{"formula": "Ni2CoGe", "sg": "I4/mmm", "xc": "DFT-r2SCAN", "reflectance (450 nm) [%]": 57, "reflectance (550 nm) [%]": 63, "reflectance (633 nm) [%]": 65, "reflectance (650 nm) [%]": 65}
{"formula": "ordered Ta1.5Nb0.5S3", "sg": "P6322", "xc": "DFT-r2SCAN", "electron effective mass [electron masses]": 1.10}
{"formula": "SrAu2Ge2", "sg": "I4/mmm", "xc": "DFT-r2SCAN", "interband ε2 (0.5 eV)": 19, "interband ε2 (0.75 eV)": 17, "interband ε2 (1 eV)": 11, "interband ε2 (1.25 eV)": 8.1, "interband ε2 (1.5 eV)": 7.1, "interband ε2 (2 eV)": 12}
{"formula": "SrV3(BO3)4", "sg": "P1", "xc": "r2SCAN+U", "elastic constant (C45) [GPa]": 18.5, "elastic constant (C46) [GPa]": 0.6, "elastic constant (C56) [GPa]": -6.2}
{"formula": "SrMoF7", "sg": "P21", "xc": "r2SCAN+U", "elastic constant (C46) [GPa]": -4.4}
{"formula": "YScMgIn", "sg": "F-43m", "xc": "DFT-r2SCAN", "electrons per atom (filled shells, In 5p)": 2.9, "band centre from the Fermi level (filled shells, In 5p) [eV]": -2.11}
{"formula": "RbAuC2", "sg": "P4/mmm", "case": "uniaxial strain ∥ [001]: -4.5%", "xc": "DFT-PBEsol", "remark": "without LO-TO splitting", "highest zone-center phonon [cm⁻¹]": 2174, "observed": "unstrained RbAuC2 (P4/mmm): highest zone-centre phonon 1991 cm⁻¹ (powder, Raman)"}
{"formula": "Ca3Ni4Si4", "sg": "I-43m", "case": "(1 1 0)-oriented surface, terminated by Ni over Si", "xc": "DFT-r2SCAN", "work function [eV]": 3.70}
{"formula": "Nowotny–Juza LiZnP", "xc": "r2SCAN+rVV10", "volume [Å³ per atom]": 15.3, "observed": "volume 16.08 Å³/atom (diffraction)"}
{"formula": "Sc7RhCl12", "sg": "R-3", "xc": "DFT-HSE06", "calculated least direct gap [eV]": 0.64}
{"formula": "Si2CGe", "sg": "Cm", "case": "+1.5% biaxial strain in (001), no Poisson relaxation", "xc": "DFT-r2SCAN", "remark": "doubtful", "energy relative to the unstrained cell [meV/atom]": 5.906}
{"formula": "AuN2Te", "sg": "P-1", "xc": "r2SCAN+rVV10", "bulk over shear modulus": 2.35, "longitudinal sound speed [km/s]": 1.73, "transverse sound speed [km/s]": 0.90, "mean sound speed [km/s]": 1.01, "Debye temperature [K]": 102, "minimum lattice thermal conductivity [W/(m K)]": 0.23}
{"formula": "CaAu2SnS4", "sg": "I222", "xc": "r2SCAN + spin-orbit coupling", "undoped Seebeck coefficient (900 K) [μV/K]": -110}
{"formula": "crystalline W3Ir on amorphous HfSiO4 with 4.5 O/nm² between them", "xc": "r2SCAN with HSE06 band edges", "remark": "a learned potential made the glass; doubtful", "hole barrier [eV]": 3.696}
{"formula": "BeOsSi", "sg": "I4mm", "xc": "DFT (LDA)", "formation energy [eV per atom]": -0.50}
{"formula": "Y2Pd4AlGe3", "sg": "P-4m2", "xc": "DFT-r2SCAN", "interband ε2 (3 eV)": 8.1, "interband ε2 (5 eV)": 7.0}
{"formula": "Rb4HClBr2", "sg": "P2/m", "xc": "DFT-PBEsol", "static dielectric constant": 6.8}
{"formula": "ZnSn2As3", "sg": "Cc", "xc": "r2SCAN+rVV10", "mean Bader charge (Zn) [e]": 0.57, "mean Bader charge (Sn) [e]": 0.73, "mean Bader charge (As) [e]": -0.68}
{"formula": "Ni8N", "sg": "Fm-3m", "case": "uniaxial strain ∥ [001]: +0.5%", "xc": "DFT-PBEsol", "energy relative to the unstrained cell [meV/atom]": 0.134, "uniaxial stress, positive in tension [GPa]": 0.832}
{"formula": "SrBiO2Br", "sg": "Cmcm", "case": "substitutional lanthanum on the strontium site, at the allowed chemical potentials that minimize its formation energy", "xc": "r2SCAN with HSE06 band edges", "remark": "further charges may be stable", "formation energy with Fermi level in mid gap [eV]": 0.05}
{"formula": "YPdSn2", "sg": "P4/nmm", "xc": "DFT-r2SCAN", "density of states within about 0.2 eV of the Fermi level [states/eV per atom]": 0.490}
{"formula": "ScIrBi", "sg": "F-43m", "xc": "DFT-PBEsol", "density of states within about 0.2 eV of the Fermi level [states/eV per atom]": 0.859, "mean Fermi velocity [10⁵ m/s]": 3.851, "shear modulus (Hill average) [GPa]": 43.19, "Young's modulus (Hill average) [GPa]": 115.7, "elastic constant C11 [GPa]": 187.4, "elastic constant C12 [GPa]": 86.88}
{"formula": "In3Al13S21", "sg": "Cm", "xc": "DFT-r2SCAN", "distance to the next valence band [eV]": 0.04}
{"formula": "Sc6RuGa2", "sg": "P-62m", "case": "(10-10)-oriented surface, thickness t = 13.2 Å", "xc": "DFT-HSE06", "calculated band gap [eV]": 0.00}
{"formula": "beta′-LiNiPO4", "case": "T = 600 K", "xc": "r2SCAN+U", "frequency below which heat is carried in 100 nm grains (50%) [cm-1]": 113, "frequency below which heat is carried in 100 nm grains (90%) [cm-1]": 302}
{"formula": "La2NiZn", "sg": "Amm2", "xc": "DFT-r2SCAN", "density [g/cm³]": 6.53, "energy above competing phases [meV/atom]": 42, "cohesive energy [eV/atom]": 3.76, "states at Fermi level [per eV per atom]": 0.88}
{"formula": "Sb2Ga2S5Se", "sg": "C2", "xc": "DFT-HSE06", "formation energy [eV per atom]": -0.39}
{"formula": "HfTi3Co2Au2", "sg": "Cm", "xc": "DFT-r2SCAN", "density of states within about 0.4 eV of the Fermi level [states/eV per atom]": 0.750, "energy of mixing from Hf2CoAu and Ti2CoAu in the P21/m structure [meV/atom]": 18.24}
{"formula": "Sc2Cu2S2TeSe", "sg": "Cm", "xc": "MACE-MPA-0 (machine-learned potential)", "lowest optical phonon at the zone centre (negative if imaginary) [cm⁻¹]": 67.41}
{"formula": "Zr2InGa2", "sg": "P4/mbm", "xc": "DFT-r2SCAN", "interband ε2 (0.5 eV)": 36, "interband ε2 (0.75 eV)": 32, "interband ε2 (1 eV)": 27, "interband ε2 (1.25 eV)": 24, "interband ε2 (1.5 eV)": 23, "interband ε2 (2 eV)": 20}
{"formula": "BaAg2BiSb", "sg": "P4/nmm", "xc": "r2SCAN+rVV10", "states at Fermi level with spin-orbit coupling [per eV per atom]": 0.31}
{"formula": "AlTi3N4", "sg": "Pm-3m", "case": "dilute-limit Cu incorporation", "xc": "DFT-r2SCAN", "remark": "it replaces Al", "heat of solution at saturation [eV]": -1.29, "change of volume [Å³ per solute atom]": 1.9}